First-principles data

compound; space group; system; method; remark; result; experimental value
ZnTi4Hf; #123; -; r²SCAN; -; "states at Fermi level with spin-orbit coupling 1.19 per eV per atom; cohesive energy with spin-orbit coupling 4.38 eV/atom"; -
NiHf6Sb2; #189; -; r²SCAN; -; resistivity times mean free path along worst axis 93.7 ×10⁻¹⁶ Ω m²; -
SnGe2As4; #111; 119Sn Mössbauer spectroscopy; r²SCAN+rVV10; -; "isomer shift against CaSnO3 or SnO2 (Sn) 1.87 mm/s; quadrupole splitting (Sn) 0.05 mm/s; field gradient Vzz (Sn) -0.66 ×10²¹ V/m²; field gradient's asymmetry (Sn) 0.00"; -
Ta4GdO12; #6; -; r²SCAN; -; "hole mass (at 7° from c) 2.5 m_e; hole mass (at 7° from the normal to the bc plane) 5.7 m_e; hole mass (along b) 18 m_e"; -
MgMn2F6; P42/mnm; -; r²SCAN+U and HSE06; -; "electronic permittivity 2.16; ionic permittivity 4.38; refractive index 1.47; birefringence 0.025; reflectance below the gap 0.036; electronic polarisability 7.40 Å³ per formula unit"; -
AgZn8Ga2; C2/m; -; r²SCAN; -; "electrons per atom (filled shells, Ag 4d) 9.8; band centre from the Fermi level (filled shells, Ag 4d) -5.78 eV; electrons per atom (filled shells, Zn 3d) 10; band centre from the Fermi level (filled shells, Zn 3d) -7.93 eV; electrons per atom (filled shells, Ga 4s) 1.6; band centre from the Fermi level (filled shells, Ga 4s) -6.76 eV"; -
TaP; I41md; +1.6% biaxial strain in the (001) plane; HSE06; -; theoretical band gap 0.0 eV; unstrained TaP (I41md): band gap = 0 eV (metallic, no gap)
Mo3S5Te; Cm; -; r²SCAN+D3(BJ); -; mean distance from Mo to its 6 nearest neighbours 2.454 Å; -
AuCsP; #64; -; r²SCAN+rVV10; -; bulk modulus 27 GPa; -
VCrCs2S4; #70; -; HSE06; -; theoretical least direct gap 1.26 eV; -
ordered In0.125Ga0.625Al0.25P; #6; neutral antisite Al on the Ga sublattice (site 1 of 5), 32-atom simulation cell, with respect to the elemental phases; PET-OMAD-S (machine-learned potential); -; defect formation energy -0.3 eV; -
Hf3Lu4O12; #2; neutral Hf vacancy defect, under Hf-rich conditions, 2i site with fractional coordinates 0.15, 0.6, 0.33; r²SCAN; -; "unrelaxed formation energy 18.33 eV; change of net moment 2 μB"; -
InNiMg3; #12; -; r²SCAN; -; "absorption of a small sphere in water (400 to 700 nm) 14 μm²/μm³; absorption of a small sphere in water (700 to 1350 nm) 3.7 μm²/μm³"; -
RhLi3H6; #12; -; GGA-PBEsol; -; energy of formation -0.4 eV per atom; -
NiCoLa; #74; -; PET-OMat-S (machine-learned potential); -; volume 19 Å³ per atom; -
ZnGa2SiN4; I-42m; -; GW (G0W0@HSE06); -; theoretical band gap 4.5 eV; -
ordered Gd3In0.125Ga0.875O6; #8; -; r²SCAN; -; bulk modulus 144 GPa; -
Pd4ScLa2Sb3; #115; -; r²SCAN; -; "nearest neighbours (Pd–Sb) 2.62 Å; nearest neighbours (Sc–Pd) 2.72 Å; nearest neighbours (La–Sb) 3.33 Å"; -
Pt2SSe2Te; P3m1; -; optB88-vdW; without LO-TO splitting; top optical phonon 296 cm⁻¹; -
VZrO4; #13; gap: HSE06, wavelength: 193, thickness: 500; r²SCAN with independent particles and HSE06's gap, at long wavelengths; -; "long-wave refractive index by independent particles 2.26; long-wave birefringence by independent particles 0.124"; -
CuNdS2; #14; Cu interstitial, Δμ at the growth limit of lowest defect ΔH_f; r²SCAN with HSE06 band edges; further charges may be stable; formation energy with Fermi level in mid gap 0.84 eV; -
K2HgSnS4; C2; -; r²SCAN+rVV10; -; "hole mass (at 14° from a) 1.1 m_e; hole mass (along b) 1.8 m_e; hole mass (at 14° from the normal to the ab plane) 2.5 m_e"; -
CrMo2W; #216; -; GGA-PBEsol; without LO-TO splitting; top optical phonon 260 cm⁻¹; -
Ca2Rh3Au; R-3m; -; r²SCAN; -; bulk modulus 122 GPa; -
AgScPuS4; Imma; -; HSE06; -; theoretical band gap 1.3 eV; -
AgTaO3; Pnma; at 300 K; r²SCAN; -; "isochoric heat capacity 2.82 MJ/(m³ K); cubic forces at classical thermal displacements percent of harmonic 16"; -
AuCaSi; #187; -; r²SCAN; -; resistivity times mean free path along worst axis 15.4 ×10⁻¹⁶ Ω m²; -
Sn2AgPd2; #164; -; r²SCAN; -; energy of formation -0.4 eV per atom; -
C18H14CuN8O8S2; P-1; -; r²SCAN+rVV10; -; volume 10 Å³ per atom; -
ZrTaOs; P4/nmm; -; r²SCAN; -; net moment 0.0 μB per atom; -
C13H11N7O3; #13; -; r²SCAN+rVV10; -; "mean Bader charge (C) 0.68 e; mean Bader charge (H) 0.23 e; mean Bader charge (O) -1.25 e; mean Bader charge (N) -1.09 e"; -
Hf4C3; #65; -; r²SCAN; -; energy of formation -1.0 eV per atom; -